Calculated properties

- schreibersite (Fe2NiP): DFT (r2SCAN) largest atomic magnetic moment 2.71 Bohr magnetons, magnetisation μ_0M 1.26 T, magnitude of the spin polarization at the Fermi level 48 %, E(lowest non-FM order) − E(FM) 31 meV per magnetic atom
- HfSi3C4 [P-4m2, tetragonal]: DFT-PBEsol (remark: doubtful) mean clamped-ion dielectric constant 9.728, orientationally averaged refractive index in the long-wavelength limit 3.119
- amorphous Sb24Ge21Si8Se47: hybrid DFT (HSE06) (remark: a learned potential made the glass) calculated E_gap (excl. tail states) 1.695 eV
- MgCd4O5 [I4/mmm, tetragonal]: DFT (r2SCAN) modulus of rigidity (G) 59.2 GPa, E-modulus 157 GPa, ν 0.33, theoretical density 7.39 g/cm³, inverse volume compressibility 150 GPa, A^U 0.00
- RbCdHfF7 [Cmcm, orthorhombic]: DFT (r2SCAN) r2SCAN band gap without spin-orbit coupling 6.02 eV
- BaMg2RhIn [P4/mmm]: DFT (r2SCAN) d ln M/d ln V -0.27, inverse volume compressibility 50.5 GPa
- La3B2C2N2 [C2/m, monoclinic], +0.5% biaxial strain in the (100) plane: CHGNet 0.3.0 (machine-learned potential) strain energy 0.261 meV per atom, average in-plane stress (tensile positive) 0.495 GPa
- AuBi2Sb [R-3m], neutral Bi vacancy, 28-atom cell: HSE12 density of electronic states g(E) within roughly 0.4 eV on either side of the Fermi level 0.397 states/eV per atom
- Na2In2GeSe6 [Cc]: vdW-DF2 average volume per atom 31.8 A^3/atom [experimental value: volume 28.33 Å³/atom (293 K, diffraction)]
- CaNiMoO(PO4)2 [Pnma, orthorhombic]: r2SCAN+U main component V_zz of the EFG tensor at Ca 2.08 ×10²¹ V/m², asymmetry parameter of the electric field gradient at Ca 0.84, absolute value of the nuclear quadrupole coupling constant of calcium 2.05 MHz, highest ν_NQR(Ca) 0.407 MHz, main component V_zz of the EFG tensor at Ni -1.23 ×10²¹ V/m², asymmetry parameter of the electric field gradient at Ni 0.86
- CaPu2F7 [R-3m, rhombohedral]: DFT (r2SCAN) calculated energy gap for the semiconducting spin direction 7.54 eV
- (SiO2)0.94(MgO)0.06 glass: r2SCAN+rVV10 (remark: a learned potential made the glass) high-frequency relative permittivity (ε_∞) 2.13, ε_static 3.90